Computed values

LaIrSi (P2₁3)
functional: DFT-r2SCAN
bare plasma frequency ωpl: 2.52 eV
vF,rms: 4.23 ×10⁵ m/s
product of resistivity and mean free path: 33.8 ×10⁻¹⁶ Ω m²

Y₆GeAs₂Te₃ (C2/m)
functional: r2SCAN+rVV10
Y-4d N(EF) per eV per Y atom: 0.53
Ge-4s N(EF) per eV per Ge atom: 0.003
Ge-4p N(EF) per eV per Ge atom: 0.089
As-4s N(EF) per eV per As atom: 0.003
As-4p N(EF) per eV per As atom: 0.055
Te-5s N(EF) per eV per Te atom: 0.002

Li3Cu4F12 (Im-3)
functional: DFT-r2SCAN
unscreened plasma energy of the conduction electrons: 2.05 eV
lowest plasmon energy ħω_pl: 1.57 eV
optical transparency window width ΔE above the plasmon: 2.27 eV
solar-weighted absorptance of an optically thick sample: 65 %
visible light transmittance of a 10 nm film: 92 %
avg. Im ε_inter for λ from 800 to 2500 nm: 2.8

WOs₃ (P6₃/mmc)
functional: DFT-r2SCAN
bulk modulus B0: 399 GPa

Y6RuO12 (R-3)
functional: DFT-r2SCAN
formation enthalpy: -3.3 eV per atom

RbCu₂HfCl₈ (P1̄)
functional: r2SCAN+rVV10
size of the spin moment per copper atom with spin-orbit interaction included: 0.34 μ_B

KCu₄S₃ (P4/mmm)
functional: DFT-r2SCAN
electrical resistivity along the a axis at 300 K: 57 μΩ cm
resistivity ρc at T = 300 K: 310 μΩ cm
experimental value: resistivity 120 μΩ cm (single crystal, in the basal plane, 295 K, dc four-probe), resistivity 244 μΩ cm (polycrystal, 298 K, conductivity, pressed pellet)

Ge7Te8 (Fm-3m)
functional: DFT-r2SCAN
bulk modulus B0: 47 GPa

Mg₄Zn₃CdSe₈ (C2)
functional: DFT-PBEsol
electron band mass: 0.14 m_e

NaCrAsO (Pmma)
functional: DFT-r2SCAN
C_abs/V of a small sphere in water (400–700 nm): 11 μm²/μm³
C_abs/V of a small sphere in water (700–1350 nm): 6.6 μm²/μm³

AgAuGa2S4 (P2221)
functional: TASK
directional harmonic mean hole mass ⟨1/mh*⟩⁻¹: 0.581 m_e

RbBiClF₃ (C2/m)
functional: r2SCAN shifted to the HSE06 gap
direct absorption edge (α = 1 μm⁻¹): 5.72 eV
calculated energy difference ΔE (absorption onset minus band gap): 0.41 eV
direct absorption edge (α = 10 μm⁻¹): 5.82 eV
direct absorption coefficient at 589 nm: 0.00 per μm
theoretical maximum power conversion efficiency of a 0.5 μm thick solar cell from direct absorption: 0.0 %

LiPr₂(CN₂)₂F₃ (C2/c)
functional: DFT-r2SCAN
effective electron mass at 15° to the c direction: 1.1 m_e
effective electron mass in the b direction: 1.3 m_e
me* (15° from a*): 1.6 m_e

Hf₄ZrAl₃C₇ (P3m1)
functional: DFT-r2SCAN
rigidity modulus: 172 GPa
Young's modulus of elasticity: 408 GPa

Ti₂Ni₅Ir (Pbam)
functional: DFT-r2SCAN
average QTAIM atomic volume of Ti: 8.7 Å³
average QTAIM atomic volume of Ni: 12.0 Å³
average QTAIM atomic volume of Ir: 17.9 Å³

Be2Si2SbAs3 (C2)
functional: GW (G0W0@r2SCAN)
median energy of optical transitions: 4.942 eV

ordered Mg₀.₂₅Hg₀.₇₅S (P4̄3m)
functional: DFT-r2SCAN
directional harmonic mean hole mass ⟨1/mh*⟩⁻¹: 0.265 m_e
isotropic shear modulus μ (Hill approximation): 15.84 GPa
Young's modulus E in the Hill approximation: 43.60 GPa
C11: 70.33 GPa
C12: 53.12 GPa

MgCrF₆ (P312)
functional: r2SCAN+U
calculated VBM–CBM gap: 1.1 eV

Ti₂NbAl(1 1 0) surface (Cmcm)
functional: DFT-r2SCAN
workfunction: 4.0 eV

Ba₂RhCuN (P4/mmm)
functional: r2SCAN+rVV10
Vzz at the Cu nucleus: -0.66 ×10²¹ V/m²
EFG asymmetry parameter η at the Cu site: 0.00
unsigned quadrupole coupling constant (QCC) of Cu: 3.52 MHz
highest-frequency Cu NQR line: 1.76 MHz
Vzz at the N nucleus: -3.79 ×10²¹ V/m²
EFG asymmetry parameter η at the N site: 0.00

VNi₃Ga₂ (P4/mmm)
functional: DFT-r2SCAN
average QTAIM atomic volume of V: 10.4 Å³
average QTAIM atomic volume of Ni: 12.7 Å³
average QTAIM atomic volume of Ga: 11.8 Å³

TiNi5 (Cmmm)
functional: DFT-r2SCAN
formation enthalpy: -0.3 eV per atom

Ca₂CoGa₄Ge₂ (I4/mmm)
functional: DFT-r2SCAN
unsigned quadrupole coupling constant (QCC) of Co: 6.12 MHz
highest-frequency Co NQR line: 1.31 MHz
Vzz at the Ga nucleus: 9.19 ×10²¹ V/m²
EFG asymmetry parameter η at the Ga site: 0.64
unsigned quadrupole coupling constant (QCC) of Ga: 38.0 MHz
highest-frequency Ga NQR line: 20.3 MHz

Y₂MgSe₄ spinel, magnesium interstitial (Mgᵢ)
functional: r2SCAN+rVV10 with HSE06 band edges
remark: further charges may be stable
double donor level (+2/+1) above Ev: 2.03 eV
double donor level (+2/+1) below Ec: 0.14 eV
donor level (+1/0) above Ev: 2.13 eV
donor level (+1/0) below Ec: 0.04 eV

Y₆MgZn₂ (Immm)
functional: DFT-r2SCAN
average QTAIM atomic volume of Y: 24.7 Å³
average QTAIM atomic volume of Mg: 39.3 Å³
average QTAIM atomic volume of Zn: 32.0 Å³

Mn₃SnGe₂ (P6/mmm)
functional: DFT-r2SCAN
formation enthalpy: -0.1 eV per atom

Li₄RuH₆ (R3̄c)
functional: DFT-r2SCAN
energy above the ground-state hull: 0.0 meV/atom
cohesive energy: 2.91 eV per atom
mass density: 2.39 g/cc

cubic Mg₂Si(110) with an orthorhombic Zn₂SnO₄(100) [spinel (110)] overlayer
functional: r2SCAN+rVV10
work of separation: 2.37 J m⁻²
minimum atom–atom distance between film and substrate: 1.78 Å

ordered Sr₀.₅Ca₀.₅Ag₅ (Pmmm)
functional: DFT-r2SCAN
unsigned quadrupole coupling constant (QCC) of Ca: 2.26 MHz
highest-frequency Ca NQR line: 0.485 MHz

YBi(AsO4)2 (I-4m2), electrons
functional: HSE06 with spin–orbit coupling
900 K Seebeck coefficient when doped to 1e+18 carriers per cubic centimeter: -674 μV/K
900 K Seebeck coefficient when doped to 1e+19 carriers per cubic centimeter: -476 μV/K
900 K Seebeck coefficient when doped to 1e+20 carriers per cubic centimeter: -281 μV/K
900 K Seebeck coefficient when doped to 1e+21 carriers per cubic centimeter: -112 μV/K

Ca₂InAlO₅ (Cmc2₁)
functional: DFT-r2SCAN
position of the strongest Raman peak: 478 cm⁻¹
area % of the strongest Raman peak: 18
scattering efficiency of the most intense Raman band: 29 ×10⁻⁹ per cm per sr
differential Raman cross section per unit volume summed over all lines: 160 ×10⁻⁹ per cm per sr
mean ε∞: 3.61

MgCd3S4 (Pmm2)
functional: DFT-r2SCAN
frequency of the lowest Γ-point optical mode (negative values denote imaginary frequencies): 47.34 cm⁻¹
relative permittivity εr (electronic contribution, averaged over directions): 4.956
zero-frequency electronic refractive index (directional average): 2.226